Calculated properties

formula & space group & case & method & remark & result & measured \\
\hline
tetragonal ordered Sc₀.₅Al₀.₅N & No. 129 & - & PET-OMat-S (machine-learned potential) & - & atomic volume 10 Å^3/atom & - \\
orthorhombic Ni₂PdPt₂ & No. 44 & - & GGA-PBEsol & - & total magnetic moment per atom 0.5 μ_B/atom & - \\
monoclinic AuCu₃O₁₂Sc₄ & No. 6 & - & r2SCAN meta-GGA & - & total magnetic moment per atom 0.0 μ_B/atom & - \\
alpha-Ti & - & (0001) plane strained biaxially by -0.8% & r2SCAN meta-GGA & - & DOS near EF (about ±0.2 eV) 0.896 states/eV per atom; Fermi-surface average of vF 3.138 10⁵ m/s; direction-averaged Drude plasma frequency 3.877 eV; free-carrier plasma energy in the ab plane 3.769 eV; Drude ħω_p (c-axis component) 4.083 eV; (ρλ)_avg over directions 12.18 10⁻¹⁶ Ω m² & unstrained Ti (P63/mmc): plasma energy = 2.52 eV (Drude fit by eye to infrared optical constants) \\
antiperovskite Ca3NBi & Pm-3m & - & GGA-PBEsol & - & orientationally averaged effective hole mass (harmonic average) 0.105 m₀; Voigt–Reuss–Hill shear modulus 50.79 GPa; E_Hill 118.3 GPa; elastic tensor component C11 125.6 GPa; elastic tensor component C12 25.57 GPa & - \\
Mn2TiTcO6 & R3 & - & r2SCAN+U & - & total magnetic moment per atom 0.7 μ_B/atom & - \\
trigonal As₂MnTi & No. 164 & - & r2SCAN meta-GGA & - & highest magnetic moment on any atom 3.78 μB; net magnetization 0.70 T; spin polarization ratio at the Fermi energy (absolute value) 1 %; energy change from FM to the most stable non-FM ordering 42 meV per magnetic atom & - \\
orthorhombic InLiS₂ & No. 26 & - & PET-OMAD, quasi-harmonic to first order (on a structure that the potential relaxed and DFT didn't) & - & MLIP-predicted CLTE at T = 300 K, averaged over the three axes 9.2 ×10⁻⁶ K⁻¹; Grüneisen parameter γ at 300 K (MLIP) 0.63; αa(300 K) from a machine-learned interatomic potential 2.0 ×10⁻⁶ K⁻¹; MLIP-predicted axial thermal expansion coefficient αb at 300 K 19.1 ×10⁻⁶ K⁻¹; axial thermal expansivity (1/c)(dc/dT) at 300 K from an ML potential 6.6 ×10⁻⁶ K⁻¹ & InLiS2 (orthorhombic wurtzite-type (beta-NaFeO2 type), Pna21): linear thermal expansion coefficient = 6.8 10⁻⁶/K (single crystal, along c, 293 K, absolute interferometric dilatometry) \\
tetragonal In₈Lu₂Pt & No. 123 & nonmagnetic calculation & r2SCAN meta-GGA & - & crystal density 9.53 g/cm^3; atomisation energy per atom 3.51 eV atom⁻¹; electronic density of states at the Fermi level N(EF) 0.34 per eV per atom & - \\
Rh2CoSn & Fm-3m & - & r2SCAN meta-GGA & - & formation energy per atom -0.3 eV atom⁻¹ & - \\
monoclinic Mg₃Mn₂O₆V & No. 5 & transition: Curie & PBE force theorem & - & θCW (magnetic force theorem) -792 K & - \\
tetragonal CsFeTaTe₄ & No. 82 & - & r2SCANh & - & electronic band gap (r2SCANh hybrid meta-GGA) 1.20 eV; minimum direct gap minus fundamental gap from r2SCANh 0.03 eV & - \\
orthorhombic AgCsO₂ & No. 63 & temperature: 300 & Boltzmann equation in PET-MAD, on a structure that the potential relaxed and DFT didn't & - & coherence (tunnelling) conductivity normalised to total κL at 300 K (BTE, MLIP force constants) 4 %; fractional four-phonon scattering rate Γ4/Γ_tot of heat-carrying phonons at 300 K from the Boltzmann transport equation (BTE) using an ML interatomic potential 17 %; Λ at κ_cum/κL = 0.5 (MLP-based phonon BTE, 300 K) 8.0 nm & - \\
cubic ordered Mg₀.₇₅Zn₀.₂₅Se & No. 215 & - & GGA-PBEsol & - & bulk modulus B0 52 GPa & - \\
trigonal ordered Cd₀.₂₅Zn₀.₇₅S & No. 156 & - & HSE06@PBE & - & theoretical minimum vertical band gap 2.510 eV & Cd0.25Zn0.75S (alloy, P63mc): band gap = 3.2 eV (film, optical absorption) \\
tetragonal B₂NP & No. 115 & - & r2SCAN meta-GGA & - & unit cell dimension a 2.902 Å; cell length c 4.136 Å; crystal density 3.175 g/cm^3; avg. NN distance rNN 1.738 Å; shortest P nearest-neighbour distance 1.886 Å; longest P–neighbour distance in the first coordination sphere 1.886 Å & - \\
monoclinic Ba₂Li₂MoO₆ & No. 12 & - & r2SCAN meta-GGA & - & total magnetic moment per atom 0.0 μ_B/atom & - \\
monoclinic O₆SU(001) slab & No. 14 & - & r2SCAN+rVV10 & - & surface ionisation energy I at the semilocal level 8.55 eV; surface EA (semi-local DFT) 6.01 eV & - \\
Pb2HfZrO6 & P4/mmm & - & HSE06@PBE & - & theoretical band gap 3.5 eV & - \\
tetragonal Na₂AcCmPo₄ & No. 119 & - & r2SCAN meta-GGA & - & crystal density 7.51 g/cm^3; energy above the convex hull of competing phases 34 meV atom⁻¹; atomisation energy per atom 3.56 eV atom⁻¹ & - \\
cubic Co₇Mg & No. 229 & double counting: fixed, kelvin: 600 & PBEsol+DMFT at 600 K with a fixed double counting & - & share of the density of states projected onto magnetic ions at the poorer gap edge in dynamical mean-field theory (0 if there is no gap or a wide band sets it) 0.0 %; DMFT lasting moment m averaged over the Co sites 1.1 μB & - \\
KI & P63/mmc & - & r2SCAN meta-GGA & - & formation energy per atom -1.6 eV atom⁻¹ & KI (NaCl type, Fm-3m): formation enthalpy = -78.3 kcal/mol, or -1.7 eV/atom (298 K) \\
HfZrN2 & P4/mmm & - & GGA-PBEsol & - & ρ(300 K) 11 μΩ-cm & - \\
cubic F₂Sr & - & - & DFT-LDA & - & atomic volume 15 Å^3/atom & volume = 15.54 Å³/atom (diffraction) \\
monoclinic HfS₂Se₂Sn & No. 8 & sheet, thickness of 2 layers & DFT-LDA & - & cleavage energy Ecl 0.3 J/m2 & - \\
orthorhombic C₃Hf₂Ta & No. 71 & - & SCAN & doubtful: it includes the strain energy of another functional's geometry & formation energy per atom -1.0 eV atom⁻¹ & - \\
KSrTa2O6 & P4/mmm & - & r2SCAN+rVV10, for the best-conducting or the mean polarisation & - & energy ħω_pl of the lowest plasma resonance (highest-conductivity or mean polarisation) 1.97 eV & - \\
rhombohedral Ga₃O₇P & No. 160 & - & r2SCAN meta-GGA & - & total magnetic moment per atom 0.0 μ_B/atom & - \\
tetragonal Br₆Ra₂Sr & No. 139 & - & r2SCAN+rVV10 & - & εs 7 & - \\
rock-salt OZn & - & - & PET-MAD-S 1.6+D3(BJ) (machine-learned potential) & - & atomic volume 10 Å^3/atom & OZn (P63mc): volume = 11.90 Å³/atom (298 K, diffraction) \\
trigonal Al₂Si₂Y & No. 164 & - & GGA-PBEsol & - & e-ph resistivity at 300 K (I ∥ ab) 10.09 μΩ-cm; ρph(300 K) along c 95.32 μΩ-cm; λe-ph 0.257 & - \\
RuIrSi2 & P21 & - & r2SCAN meta-GGA & - & atomic volume 13 Å^3/atom & - \\